crystal	space group	system	experiment	functional	remark	result
NiNbO4	P2/c	-	-	r2SCAN+U	-	elastic tensor component C44 65.9 GPa; elastic tensor component C55 90.6 GPa; elastic tensor component C66 32.8 GPa; elastic tensor component C15 5.8 GPa; elastic tensor component C25 -29.1 GPa; elastic tensor component C35 -29.8 GPa
UK2Br6	P-31m	-	-	r2SCAN+rVV10	-	3p-projected electron count per K site in the occupied bands 6.0; normalized first moment of the occupied K 3p projected density of states about the VBM -13.13 eV; 6d-projected electron count per U site in the occupied bands 2.2; 5f-projected electron count per U site in the occupied bands 2.8; normalized first moment of the occupied U 5f projected density of states about the VBM -0.79 eV; 4p-projected electron count per Br site in the occupied bands 5.4
NiSO3·6H2O	R3	-	-	r2SCAN+U+rVV10	-	⟨μ_spin(Ni)⟩ including induced moments 2 Bohr magnetons
Ni2Pt2Fe3Mn3	P4mm	P = 6 GPa	-	optB88-vdW	-	total magnetic moment per atom 1.7 Bohr magnetons per atom
C15H14N4O4	P-1	-	-	r2SCAN+rVV10 shifted to the HSE06 gap	-	calculated onset–gap separation (E_onset − E_gap) 0.04 eV; direct absorption edge (α = 10 μm⁻¹) 2.92 eV; absorption coefficient at 589 nm from direct transitions 0.00 per μm; η_max of an ideal 0.5 μm thick solar cell (direct transitions only) 10.2 %
AuRhTi	Imm2	-	-	r²SCAN	-	bulk modulus B0 182 GPa
Ag3PSe4	Pmn21	-	-	r2SCAN shifted to the HSE06 gap	-	index of refraction for a-polarized light (589 nm) 3.06; index of refraction for b-polarized light (589 nm) 3.28; refractive index for 589 nm light polarised parallel to the c-axis 3.26
ZrVRu2	Fm-3m	-	-	r²SCAN	-	volume-normalised absorption cross-section of a small spherical particle in water over 400–700 nm 8.1 μm²/μm³; volume-normalised absorption cross-section of a small spherical particle in water over 700–1350 nm 3.2 μm²/μm³
AlBiO3	R-3	-	-	r2SCAN+rVV10	-	V/N 14 A^3/atom
Ga2TeS	R3m	-	-	r²SCAN	doubtful: it includes the strain energy of another functional's geometry	formation energy -0.5 eV per atom
Ca2RhGe2	P4/mbm	-	-	r²SCAN	-	CIE L* 76; CIELAB a* 0.00; b* value -2; chroma C* 2
Ti8CrGa2	Immm	-	-	r²SCAN	-	elastic tensor component C11 228 GPa; elastic tensor component C12 69.5 GPa; elastic tensor component C13 63.8 GPa; elastic tensor component C22 146 GPa; elastic tensor component C23 67.6 GPa; elastic tensor component C33 180 GPa
Fe8Nb3Y	P3m1	-	-	PBEsol+DMFT	-	maximum long-time d-shell magnetic moment in the paramagnetic phase 1.143 Bohr magnetons; largest instantaneous d-shell magnetic moment 2.129 Bohr magnetons
zircon-type ZrSiO4	-	F(O)–Al(Si) pair	-	HSE	-	association energy (positive = bound) for (Al(Si)–F(O))⁺ from Al(Si)⁰ + F(O)⁺ 0.63 eV; association energy (positive = bound) for (Al(Si)–F(O))⁰ from Al(Si)⁻ + F(O)⁺ 1.04 eV; association energy (positive = bound) for (Al(Si)–F(O))⁻ from Al(Si)⁻ + F(O)⁰ 0.70 eV
Rh4NiCo	C2/m	-	-	r²SCAN	-	maximum local spin magnetic moment μ_spin within a sphere 2.17 Bohr magnetons
ZnMgSe2	R3m	Se(i)	-	r2SCAN+rVV10 with HSE06 band edges	-	PL band width W(300 K) for electron capture by the +1 state 0.32 eV
VLaGeN	P4/nmm	-	-	r²SCAN	-	calculated density 6.796 g/cm3; mean nearest-neighbour distance 2.211 Å; lattice parameter a 3.797 Å; c-axis lattice parameter 9.371 Å; mean distance between the vanadium site and the 4 closest atoms 2.518 Å
Ca3Ge	P21/m	-	-	r²SCAN	-	cohesive energy per atom 2.97 eV per atom; calculated density 2.40 g/cm3
MgKAs	P4/nmm	temperature: 300	-	Boltzmann equation in r2SCAN	-	BTE-calculated mean phonon thermal conductivity κph at 300 K using the r²SCAN functional 4.55 W m-1 K-1; κ_lat along the lowest-conductivity axis (T = 300 K, r²SCAN) 1.92 W m-1 K-1; lattice thermal conductivity anisotropy κ_max/κ_min at 300 K (r2SCAN) 3.1; average frequency-normalised phonon broadening at 300 K at the r2SCAN level 1.4 %; ratio of coherence conductivity κc to total lattice thermal conductivity κL at 300 K (BTE with the r2SCAN functional) 1.82 %
C49 hafnium disilicide	Cmcm	P = 4 GPa	-	r²SCAN	without LO-TO splitting	top zone-centre optical mode 471 1/cm
ramsdellite-type titanium(IV) oxide	-	electrons in the conduction band	-	r2SCAN + spin-orbit coupling	-	thermopower at 300 K for a doping level of 1e+18 cm⁻³ -697 uV/K; thermopower at 300 K for a doping level of 1e+19 cm⁻³ -499 uV/K; thermopower at 300 K for a doping level of 1e+20 cm⁻³ -303 uV/K; thermopower at 300 K for a doping level of 1e+21 cm⁻³ -125 uV/K
C19H19NS	P21	-	-	r2SCAN+rVV10	-	effective mass of electrons 6.10 mₑ
PbCo2V2O8	I41cd	-	-	r2SCAN+U	-	shear elastic modulus 46.8 GPa; Young's modulus E 120 GPa; negative ratio of transverse to axial strain 0.28; calculated density 5.68 g/cm3; bulk modulus 90.1 GPa; universal anisotropy index A^U 0.01
Gd3SiO5N	Cmc21	-	-	an estimate of Ce³⁺'s light (PBEsol ΔSCF and a learned potential's force constants)	-	estimated Ce³⁺ Stokes shift 0.39 eV; estimated spectral width of each of the two luminescence bands of trivalent cerium at 300 K 258 meV
Mg4KP3	P4/mmm	-	-	r²SCAN	-	formation energy -0.8 eV per atom
In8Pd6Li	Pm-3m	-	-	r²SCAN	-	formation energy -0.5 eV per atom
Cr2Ra2CsF11	I4/mmm	-	-	HSE	-	maximum magnitude of the atomic-sphere moment μ(Cr) 2.42 Bohr magnetons
SnGa12In3	P4/mmm	-	-	r²SCAN	-	ε″ (interband, 3 eV) 6.5; ε″ (interband, 5 eV) 1.4
HfLiKF6	P-31c	-	-	r²SCAN	-	effective mass of electrons in the (001) plane 0.72 mₑ; electron mass parallel to the c-axis 0.75 mₑ
tetragonal ZnP2(001) with a tetragonal Ga2AsP(001) [zincblende (100)] overlayer	-	-	-	r2SCAN+rVV10	-	separation work 0.63 J m-2; shortest film–substrate distance 2.28 Å; interface dipole (ID) 0.14 eV
Pt3TiLa2Ge4	P-4m2	-	-	r²SCAN	-	5d-projected electron count per La site in the occupied bands 2.1; lanthanum 5d band centre (filled states only, Fermi level at zero) -2.72 eV; 4f-projected electron count per La site in the occupied bands 0.2; lanthanum 4f band centre (filled states only, Fermi level at zero) -1.77 eV; 3d-projected electron count per Ti site in the occupied bands 2.8; titanium 3d band centre (filled states only, Fermi level at zero) -1.49 eV
rock-salt gallium monotelluride	-	+1.5% (001) biaxial strain	unstrained GaTe (C2/m): volume 29.94 Å³/atom (diffraction)	optB88-vdW	-	V/N 27 A^3/atom